{"compound": "rhombohedral Bi2Te3", "space_group": "R-3m", "system": "on the r2SCAN+rVV10 structure", "method": "HSE06", "calculated energy gap [eV]": 0.8, "experiment": "band gap = 0.13 eV (tetradymite-type, 300 K)"}
{"compound": "PuKF4", "space_group": "P4/mmm", "method": "r2SCAN+U", "volume [Å³ per atom]": 17}
{"compound": "D019 Fe3Ge", "system": "substitutional Al on the Fe site, 1 in 18", "method": "r2SCAN", "mean density of states in a window of roughly ±0.4 eV centred on EF [states/eV per atom]": 0.566, "spin polarisation near the Fermi level [%]": -24.27, "M_tot per cell [μ_B]": 40.33, "largest single-site spin moment (m_max) [μ_B]": 2.560}
{"compound": "ZrSi on Si(001), with segregated Au", "method": "r2SCAN", "γ_int [J m-2]": 1.48}
{"compound": "h-MnTmO3", "method": "r2SCAN+U", "volume [Å³ per atom]": 12}
{"compound": "PbGeS2", "space_group": "Pmc21", "method": "DD-r2SCANH with spin-orbit coupling", "calculated energy gap [eV]": 1.2}
{"compound": "CaTiB2O6", "space_group": "R-3", "method": "HSE06", "calculated smallest direct band-gap energy Eg,dir [eV]": 4.97, "mass density [g/cm^3]": 3.26, "decomposition energy (negative if stable) [meV atom⁻¹]": 16}
{"compound": "C7H5N3OS", "space_group": "P21/c", "method": "HSE06", "calculated energy gap [eV]": 3.4}
{"compound": "Al2Fe7", "space_group": "P-3m1", "system": "+3.6% biaxial strain in the (0001) plane, other dimensions held", "method": "HSE12s", "calculated energy gap [eV]": 0.0}
{"compound": "La2HCl3", "space_group": "C2/m", "method": "r2SCAN+rVV10 shifted to the HSE06 gap", "refractive index nb at 589 nm": 2.22, "index of refraction for a-polarized light (589 nm)": 1.95, "refractive index at 589 nm normal to the ab plane": 2.38}
{"compound": "Ca2AuAl7", "space_group": "P-4m2", "method": "r2SCAN", "CIE 1976 lightness": 83, "CIELAB a*": -1, "CIE b*": -3, "C* value in CIELAB color space": 3}
{"compound": "inverse perovskite InSc3N", "method": "r2SCAN", "a [angstrom]": 4.463, "mass density [g/cm^3]": 4.925, "⟨dNN⟩ [angstrom]": 2.417, "mean bond length at the N site for 6-fold coordination [angstrom]": 2.232, "experiment": "a = 4.45 Å (powder)"}
{"compound": "IrLa", "space_group": "Pnma", "method": "r2SCAN", "reflectivity for light of wavelength 450 nm [%]": 61, "reflectivity for light of wavelength 550 nm [%]": 61, "reflectivity for light of wavelength 633 nm [%]": 62, "reflectivity for light of wavelength 650 nm [%]": 62}
{"compound": "V2CuTe4", "space_group": "Pm", "method": "r2SCAN", "principal component of the electric field gradient at the copper site [×10²¹ V/m²]": -1.46, "electric field gradient asymmetry η at the copper nucleus": 0.47, "absolute value of eQV_zz/h at the copper nucleus [MHz]": 7.77, "highest Cu NQR frequency [MHz]": 4.03}
{"compound": "Cu6CrO8", "space_group": "Fm-3m", "method": "r2SCAN+U", "ΔHf [eV per atom]": -0.9}
{"compound": "Ga3Ni2Sc", "space_group": "P6/mmm", "method": "r2SCAN", "principal component of the electric field gradient at the scandium site [×10²¹ V/m²]": 3.06, "electric field gradient asymmetry η at the scandium nucleus": 0.00, "absolute value of eQV_zz/h at the scandium nucleus [MHz]": 16.3, "highest Sc NQR frequency [MHz]": 3.49, "principal component of the electric field gradient at the nickel site [×10²¹ V/m²]": 1.40, "electric field gradient asymmetry η at the nickel nucleus": 0.00}
{"compound": "wurtzite GaN", "space_group": "P63mc", "system": "Cd–Ge defect pair (Cd_Ga–Ge_Ga)", "method": "HSE06", "remark": "shallow levels aren't counted", "highest charge state in which the defect is stable [e]": 1, "lower limit of the stable charge-state range [e]": 0}
{"compound": "marcasite-type OsTe2", "method": "r2SCAN", "CBM effective mass [m_e]": 0.43}
{"compound": "Al2SbP", "space_group": "I-42d", "method": "r2SCAN+rVV10", "K/μ": 1.78, "vl [km/s]": 6.00, "transverse speed of sound [km/s]": 3.40, "average sound velocity [km/s]": 3.78, "T_Debye [K]": 388, "glass limit of κ_lat [W/m-K]": 0.85}
{"compound": "CdSe (10-10) (P63mc) deposited on GeSb2Te4 (0001) (R-3m)", "method": "r2SCAN+rVV10 with HSE06 band edges", "ΔEv (film relative to the substrate) [eV]": -0.954, "ΔEc (film relative to the substrate) [eV]": 0.276}
{"compound": "CuRh2La2", "space_group": "C2/c", "method": "r2SCAN", "n(Cu 3d) per atom summed over filled states": 9.7, "normalized first moment of the occupied Cu 3d projected density of states about EF [eV]": -2.79}
{"compound": "RuFeTaGe", "space_group": "F-43m", "method": "r2SCAN", "reflectivity for light of wavelength 450 nm [%]": 48, "reflectivity for light of wavelength 550 nm [%]": 47, "reflectivity for light of wavelength 633 nm [%]": 49, "reflectivity for light of wavelength 650 nm [%]": 48}
{"compound": "CaTiGeO5", "space_group": "C2/c", "system": "electrons", "method": "HSE06 with spin–orbit coupling", "absolute Seebeck coefficient S(T = 900 K) at doping level N = 1e+18 cm⁻³ [uV/K]": -724, "absolute Seebeck coefficient S(T = 900 K) at doping level N = 1e+19 cm⁻³ [uV/K]": -526, "absolute Seebeck coefficient S(T = 900 K) at doping level N = 1e+20 cm⁻³ [uV/K]": -334, "absolute Seebeck coefficient S(T = 900 K) at doping level N = 1e+21 cm⁻³ [uV/K]": -173}
{"compound": "Ga3Rh2Mg", "space_group": "Cmmm", "method": "r2SCAN", "plasma frequency ωp [eV]": 5.85, "root-mean-square Fermi velocity [×10⁵ m/s]": 8.88, "bulk resistivity × electron mean free path [×10⁻¹⁶ Ω m²]": 13.6, "minimum plasma frequency [eV]": 5.33, "highest plasma frequency ωp in any direction [eV]": 6.68, "ρ0λ along the best axis [×10⁻¹⁶ Ω m²]": 11.8}
{"compound": "ordered GaP0.5As0.25Sb0.25", "space_group": "I-42m", "method": "r2SCAN", "calculated energy gap [eV]": 1.0}
{"compound": "CoAs", "space_group": "P63/mmc", "method": "HSE06", "calculated energy gap [eV]": 0.0, "experiment": "CoAs (Pnma): band gap = 0 eV (a metal, no gap)"}
{"compound": "M-type LuTaO4", "space_group": "C2/c", "system": "N on O's site, site 8f at 0.25 0.47 0.22", "method": "r2SCAN with HSE06 band edges", "trap level Et − Ev (3+/2+) [eV]": 1.05, "trap depth Ec − Et (3+/2+) [eV]": 4.67, "acceptor ionization energy (0/1-) [eV]": 1.85, "trap depth Ec − Et (0/1-) [eV]": 3.87}
{"compound": "CoSn3Te", "space_group": "P21", "method": "r2SCAN+rVV10", "principal component of the electric field gradient at the cobalt site [×10²¹ V/m²]": -3.10, "electric field gradient asymmetry η at the cobalt nucleus": 0.09, "absolute value of eQV_zz/h at the cobalt nucleus [MHz]": 31.5, "highest Co NQR frequency [MHz]": 6.73, "principal component of the electric field gradient at the tellurium site [×10²¹ V/m²]": -5.96, "electric field gradient asymmetry η at the tellurium nucleus": 0.98}
{"compound": "OsReBaB2 (001) surface", "space_group": "I-4m2", "method": "r2SCAN", "surface formation energy [J m-2]": 0.8}
{"compound": "Mg2NF", "space_group": "R-3m", "method": "r2SCAN", "volume [Å³ per atom]": 11, "experiment": "Mg2NF (I41/amd): volume = 11.00 Å³/atom (diffraction)"}
{"compound": "C12H16CdN2S8", "space_group": "C2/m", "system": "+0.8% biaxial strain in the (010) plane", "method": "r2SCAN+D3(BJ)", "calculated minimum direct band gap [eV]": 1.601}
{"compound": "IrMoTaMn", "space_group": "F-43m", "method": "r2SCAN", "remark": "doubtful", "magnetic moment [Bohr magnetons per atom]": 0.8}